formula	space group	case	functional	remark	ω_max(Γ) [cm-1]	lab value
ordered Ta0.5Nb0.5	#129	-	PET-OMAD-S (machine-learned potential)	without LO-TO splitting	200	-
LiGa	#227	(001)-plane biaxial strain: -3%	PBEsol	without LO-TO splitting	384	-
zinc-blende AlP	#216	uniaxial strain ∥ [111]: +2%	PBEsol	without LO-TO splitting	431	unstrained AlP (F-43m): zone-centre TO phonon = 54.6 meV, or 440 cm⁻¹ (300 K)
ordered Ga0.75Al0.25P	#115	-	PBEsol	without LO-TO splitting	451	-
RhPtAl2	#123	-	PBEsol	without LO-TO splitting	390	-
ordered Ge0.25Si0.75	#160	-	PET-OMAD-S (machine-learned potential)	without LO-TO splitting	488	Ge0.25Si0.75 (diamond-type random alloy, Fd-3m): highest zone-centre phonon = 502 cm⁻¹ (film, 300 K, Raman scattering)
MgGeN2	#156	-	PET-MAD-S 1.6 (machine-learned potential)	without LO-TO splitting	850	-
niccolite (NiAs)	-	under 5 GPa	PBEsol	without LO-TO splitting	317	-
GaAlNP	#25	-	PBEsol	without LO-TO splitting	573	-
Li2SiN2	#139	-	PBEsol	without LO-TO splitting	1258	-
Heusler HfCu2Al	-	-	PBEsol	without LO-TO splitting	263	-
HfNiSi	F-43m	at 4 GPa	PET-OMat-S (machine-learned potential)	without LO-TO splitting	317	-
TaRuCo2	#123	-	PBEsol	without LO-TO splitting	239	-
LaZnAsTe	#160	-	r²SCAN+rVV10	without LO-TO splitting	218	-
Ba2HfO4	#139	-	PET-OMAD-S (machine-learned potential)	without LO-TO splitting	525	-
fluorite-type CoSi2	-	-	r2SCAN	without LO-TO splitting	348	-